Simulation summary

| crystal | symmetry | system | method | remark | result | experiment |
|---|---|---|---|---|---|---|
| TiPtS3Se | Cm | neutral S vacancy (site 1 of 3), 36-atom cell | HSE06+D3(BJ) | - | calculated maximum bandgap in the neighbourhood of the Fermi energy 0.844 eV; calculated E_LUMO − E_HOMO 0.844 eV | - |
| SnPt4S10 | P-1 | In substituting for Pt (site 2 of 2), 1 in 8 | r2SCAN+rVV10 | - | calculated maximum bandgap in the neighbourhood of the Fermi energy 0.878 eV; calculated E_LUMO − E_HOMO 0.000 eV | - |
| lutetium oxybromide (LuOBr) | - | two-dimensional (2D) nanosheet | HSE12s | - | calculated maximum bandgap in the neighbourhood of the Fermi energy 5.236 eV; calculated E_LUMO − E_HOMO 5.236 eV | - |
| In2Ga2SnO8 | P-1 | Al substituting for In, 1 in 4 | GW (G₀W₀@r2SCAN) | - | calculated maximum bandgap in the neighbourhood of the Fermi energy 3.533 eV; calculated E_LUMO − E_HOMO 3.533 eV | - |
| IGZO (InGaZnO4) | R3m, rhombohedral | Sr substitutional on In, 1 out of 4 | DFT-PBEsol | - | calculated maximum bandgap in the neighbourhood of the Fermi energy 1.379 eV; calculated E_LUMO − E_HOMO 0.000 eV | undoped InGaZnO4 (phase not stated): band gap = 3.4 eV |
| SrCu2O4 | I41/a, tetragonal | Pt substitutional on Cu, 1 out of 8 | DFT-HSE06 | - | calculated maximum bandgap in the neighbourhood of the Fermi energy 1.674 eV; calculated E_LUMO − E_HOMO 1.674 eV; net spin magnetisation per cell 1 μB; largest atomic spin magnetic moment 0.466 μB | - |
| MnTiVSe4 | P1, triclinic | Zr substitutional on Ti, 1 out of 4 | sX-LDA | - | calculated maximum bandgap in the neighbourhood of the Fermi energy 0.905 eV; calculated E_LUMO − E_HOMO 0.905 eV; net spin magnetisation per cell 0.000 μB; largest atomic spin magnetic moment 4.670 μB | - |
| cubic strontium titanate | - | - | sX-LDA | - | calculated maximum bandgap in the neighbourhood of the Fermi energy 3.307 eV; calculated E_LUMO − E_HOMO 3.307 eV | band gap = 3.26 eV (an indirect gap, at a low temperature, by optical absorption, on a single crystal) |
| wolframite-type InVO4 | P2/c | C substituting for O (4-fold site), 1 in 32 | DFT-HSE06 | doubtful: the cells may differ in a second way, such as a distortion that only some of them made, so their differences needn't come from the stated change | calculated maximum bandgap in the neighbourhood of the Fermi energy 2.212 eV; calculated E_LUMO − E_HOMO 2.212 eV | - |
| stannite-type copper zinc germanium sulfide | - | Mo substitutional on Zn, 1 out of 5 | DFT-r2SCAN | - | calculated maximum bandgap in the neighbourhood of the Fermi energy 0.564 eV; calculated E_LUMO − E_HOMO 0.000 eV | undoped Cu2ZnGeS4 (stannite, I-42m): band gap = 2.25 eV (300 K, direct) |
| beta′-molybdenum trioxide | P21/c, monoclinic | Ru substitutional on Mo (site 2 of 2), 1 out of 8 | DFT-HSE06 | - | calculated maximum bandgap in the neighbourhood of the Fermi energy 1.705 eV; calculated E_LUMO − E_HOMO 1.705 eV; net spin magnetisation per cell 2 μB; largest atomic spin magnetic moment 0.838 μB | undoped MoO3 (Pnma): band gap = 2.8 eV (powder, diffuse reflectance) |
| rhenium trichloride (ReCl3) | R-3m, rhombohedral | - | SOGGA11 | - | calculated maximum bandgap in the neighbourhood of the Fermi energy 0.958 eV; calculated E_LUMO − E_HOMO 0.958 eV | - |